We ran WC on RhPb2 in Fm-3m and found that its density of states within about 0.2 eV of the Fermi level is 0.506 states/eV per atom and its mean Fermi velocity is 7.368 10⁵ m/s.

When MnCo4Ga3 in R-3m is calculated with r²SCAN+rVV10, the density of states within about 0.2 eV of the Fermi level is 0.532 states/eV per atom, the spin polarisation near the Fermi level is 27.68 % and the largest spin moment on one atom is 3.335 μB.

We ran revTPSS on orthorhombic TaNi3 (+2% [100] uniaxial strain) and found that its density of states within about 0.2 eV of the Fermi level is 0.618 states/eV per atom.

We ran PBEsol on YMn2O6 in P-31m, no. 162 and found that its density of states within about 0.2 eV of the Fermi level is 0.542 states/eV per atom, its spin polarisation near the Fermi level is 100 %, its shear modulus (Hill average) is 67.61 GPa, its Young's modulus (Hill average) is 179.5 GPa, its elastic constant C11 is 305.2 GPa and its elastic constant C12 is 147.6 GPa.

When the (1 1 0) facet of TaAu5 in P4/mmm, no. 123 (d_slab = 6.2 Å) is calculated with PBEsol, the density of states within about 0.2 eV of the Fermi level is 0.569 states/eV per atom.

When Ru5Al in P-62m, no. 189 (in the unit cell of Cu5Al) is calculated with r2SCAN, the density of states within about 0.2 eV of the Fermi level is 1.031 states/eV per atom, the Drude plasma energy (mean over directions) is 5.073 eV, the Drude plasma energy (in the basal plane) is 5.163 eV, the Drude plasma energy (along c) is 4.889 eV, the resistivity times mean free path, ρλ (mean over directions) is 7.549 10⁻¹⁶ Ω m² and the resistivity times mean free path, ρλ (in the basal plane) is 7.503 10⁻¹⁶ Ω m².

When the (110) surface of Ti2MoSb in P4/mmm (7.2 Å film) is calculated with r2SCAN, the density of states within about 0.2 eV of the Fermi level is 0.876 states/eV per atom.

When CrMoN2 in P4/mmm (at 9 GPa) is calculated with PBEsol+SOC, the density of states within about 0.2 eV of the Fermi level is 0.716 states/eV per atom, the largest spin moment on one atom is 2.171 μB and the largest orbital moment on one atom, in size is 0.035 μB.

We ran WC on CaAgBi2 in P4/nmm, no. 129 and found that its density of states within about 0.2 eV of the Fermi level is 0.483 states/eV per atom.

Experiment gives unstrained Ni (Fm-3m) an ordered moment of 0.62 μB (for Ni, neutron scattering). When Ni in Fm-3m (+0.75% uniaxial strain along [111]) is calculated with LDA, the density of states within about 0.2 eV of the Fermi level is 1.766 states/eV per atom, the mean Fermi velocity is 2.709 10⁵ m/s, the spin polarisation near the Fermi level is -79.13 % and the largest spin moment on one atom is 0.604 μB.

We ran GAM on Pt3Ni4Si in P4/mmm, no. 123 (at 9 gigapascals) and found that its density of states within about 0.2 eV of the Fermi level is 0.984 states/eV per atom, its spin polarisation near the Fermi level is -51.33 % and its largest spin moment on one atom is 0.792 μB.

We ran SCAN on La2Li3AlGa4 in P-4m2, no. 115 and found that its density of states within about 0.2 eV of the Fermi level is 0.571 states/eV per atom.

When Ca2Sn4BiSb3 in Pm (at 8 GPa) is calculated with PBEsol (remark: doubtful), the density of states within about 0.2 eV of the Fermi level is 0.364 states/eV per atom.

When Au3O in P-31m is calculated with r²SCAN+SOC, the density of states within about 0.2 eV of the Fermi level is 0.252 states/eV per atom.

We ran AM05 on Y3Sb2Te in P-3m1, no. 164 and found that its density of states within about 0.2 eV of the Fermi level is 0.308 states/eV per atom.

When the (0 1 0) facet of Zr4ZnIn in C2/m, no. 12 (d_slab = 7.8 Å) is calculated with PBEsol, the density of states within about 0.2 eV of the Fermi level is 1.014 states/eV per atom.

When Ca2Ga3Al in Cm is calculated with HSE12, the density of states within about 0.2 eV of the Fermi level is 0.238 states/eV per atom.

We ran HISS on SrAuP in P-6m2, no. 187 and found that its density of states within about 0.2 eV of the Fermi level is 0.077 states/eV per atom.

We ran WC on ScInGaAl in Pmmm, no. 47 and found that its density of states within about 0.2 eV of the Fermi level is 0.437 states/eV per atom.

When the (1 0 0) facet of Pd2TeSe2S in P21, no. 4 (d_slab = 18.3 Å) is calculated with PBEsol, the density of states within about 0.2 eV of the Fermi level is 0.373 states/eV per atom.

When the (0 1 0) facet of La2WMoC3 in Cm, no. 8 (d_slab = 8.5 Å) is calculated with r2SCAN, the density of states within about 0.2 eV of the Fermi level is 0.468 states/eV per atom.

We ran r2SCAN on RhPt4Al5 in P4/mmm and found that its density of states within about 0.2 eV of the Fermi level is 0.375 states/eV per atom.

When Co5Pd3 in R3m, no. 160 is calculated with r2SCAN, the density of states within about 0.2 eV of the Fermi level is 0.842 states/eV per atom, the spin polarisation near the Fermi level is -66.77 % and the largest spin moment on one atom is 2.159 μB.

We ran optB86b-vdW on HfMo2SiC4 in P3m1, no. 156 and found that its density of states within about 0.2 eV of the Fermi level is 0.380 states/eV per atom.

When ScP2 in P6/mmm, no. 191 is calculated with AM05, the density of states within about 0.2 eV of the Fermi level is 0.479 states/eV per atom and the mean Fermi velocity is 8.126 10⁵ m/s.

We ran HISS on TaNbAl6 in P4/mmm, no. 123 and found that its density of states within about 0.2 eV of the Fermi level is 0.484 states/eV per atom.

When Ti3Sn in Pm-3m, no. 221 (+0.5% [111] uniaxial strain) is calculated with HSEsol, the density of states within about 0.2 eV of the Fermi level is 0.822 states/eV per atom, the energy relative to the unstrained cell is 0.357 meV/atom and the uniaxial stress, positive in tension is 1.267 GPa.

We ran r2SCAN on IrAuIn2 in Pmmm and found that its density of states within about 0.2 eV of the Fermi level is 0.361 states/eV per atom, its mean Fermi velocity is 8.069 10⁵ m/s, its Drude plasma energy (mean over directions) is 6.382 eV and its resistivity times mean free path, ρλ (mean over directions) is 11.45 10⁻¹⁶ Ω m².

We ran PBEsol on the (10-10) facet of Mg5Bi in R32, no. 155 (d_slab = 9.6 Å) and found that its density of states within about 0.2 eV of the Fermi level is 0.514 states/eV per atom.

We ran rev-vdW-DF2 on the (11-20) facet of Pd2AgCuIn in R3m, no. 160 (d_slab = 4.3 Å) and found that its density of states within about 0.2 eV of the Fermi level is 0.673 states/eV per atom.

When Ta6PdGa in Pm-3, no. 200 is calculated with MS-B86bl, the density of states within about 0.2 eV of the Fermi level is 1.402 states/eV per atom.

When Pd3Fe7 in C2/m is calculated with HSE06, the density of states within about 0.2 eV of the Fermi level is 0.334 states/eV per atom, the spin polarisation near the Fermi level is -40.17 % and the largest spin moment on one atom is 3.332 μB.